Computed values

Pt$_2$SiSr [P6$_2$22]
functional: r2SCAN
theoretical band gap E$_g$: 0.00 eV

AgCu$_2$FrSe$_2$ [C2/m]
functional: r²SCAN+rVV10
magnitude of e²qQ/h at the Cu site: 39.4 MHz
highest-frequency Cu NQR line: 19.7 MHz
V$_{zz}$ at the Se nucleus: 10.0 ×10²¹ V/m²
Se-site field-gradient asymmetry parameter: 0.29

HfPt$_2$Sr [P4/mmm]
functional: r2SCAN
modulus of rigidity (G): 40.8 GPa
Young's modulus (Y): 108 GPa
Poisson's ratio σ: 0.32
mass per unit volume: 12.7 g/cm^3
modulus of hydrostatic compression: 101 GPa
universal anisotropic index: 0.23

ordered Zr$_{0.75}$Ti$_{0.25}$S$_2$ [R$\bar{3}$m], hole transport
functional: r²SCAN with spin–orbit coupling
remark: The undoped crystal's own electrons and holes change the coefficient by 10 μV/K or more up to 10¹⁸ per cm³ at 600 K and up to 10¹⁹ at 900 K, and the second set's often at heavier doping and lower temperature too. Those values hang on the gap, and on giving electrons and holes the same relaxation time. r2SCAN usually makes a gap too narrow. HSE06 gives these bands a gap of 1.28 eV
600 K Seebeck coefficient when doped to 1e+18 carriers per cubic centimeter: 672 uV/K
600 K Seebeck coefficient when doped to 1e+19 carriers per cubic centimeter: 488 uV/K
600 K Seebeck coefficient when doped to 1e+20 carriers per cubic centimeter: 291 uV/K
600 K Seebeck coefficient when doped to 1e+21 carriers per cubic centimeter: 113 uV/K

AgGaS$_2$ [Pna2$_1$], S monovacancy, 4a position with (x, y, z) = (0.1, 0.14, 0.61)
functional: HSE06
(0/2+) charge transition level above the VBM: 0.96 eV
(0/2+) charge transition level below the CBM: 1.42 eV
(1-/0) charge transition level above the VBM: 2.04 eV
(1-/0) charge transition level below the CBM: 0.35 eV
(2-/1-) charge transition level above the VBM: 2.36 eV
(2-/1-) charge transition level below the CBM: 0.02 eV

Cl$_2$CuK [R$\bar{3}$m], (0001) in-plane biaxial strain of -1%
functional: SevenNet-l3i5 (machine-learned potential)
volume: 38.1 A^3/atom

La3IrAl3Si2 [P-62m]
functional: r2SCAN
single-crystal elastic constant C11: 111 GPa
single-crystal elastic constant C12: 56.8 GPa
single-crystal elastic constant C13: 63.0 GPa
single-crystal elastic constant C33: 179 GPa
single-crystal elastic constant C44: 80.0 GPa

S$_2$Sn [R$\bar{3}$m]
functional: HSE06
electronic dielectric constant: 6.34
refractive index n: 2.52
Δn: 0.512
optical reflectivity at photon energies below E$_g$: 0.186
optical polarizability: 10.6 Å³ per formula unit
experiment: S2Sn (CdI2 type, P-3m1): size of the birefringence 0.69 (single crystal, at 690 nm); S2Sn (P-3m1): electronic permittivity 5.7 (along c), refractive index 2.16 (along c)

In$_2$SnSr [P2$_1$/m]
functional: HSE06
theoretical band gap E$_g$: 0.00 eV

cubic MgTe$_2$(110) with a tetragonal La$_2$O$_2$Te(101) overlayer
functional: r²SCAN+rVV10 with HSE06 band edges
valence band discontinuity ΔE$_v$ (positive if higher in the film): 0.39 eV
conduction band discontinuity ΔE$_c$ (positive if higher in the film): 1.27 eV

NiRh$_3$ [Pmmm]
functional: r2SCAN
unscreened Drude plasma frequency ħω_p: 6.72 eV
minimum unscreened plasma energy over polarizations: 6.12 eV
lowest plasmon frequency: 9.03 eV
negative of the ratio of the real to the imaginary part of the permittivity at 633 nm: 1.1
total solar absorptance of an opaque surface: 19 %
luminous transmittance of a 10 nm thick film: 11 %

C$_{13}$H$_{16}$Ru [P$\bar{1}$]
functional: r²SCAN+rVV10
hole mass m$_h$ at 14 degrees from [11$\bar{1}$]: 8.2 m0
hole mass m$_h$ at 12 degrees from [011]: 16 m0
hole mass m$_h$ at 17 degrees from [101]: 21 m0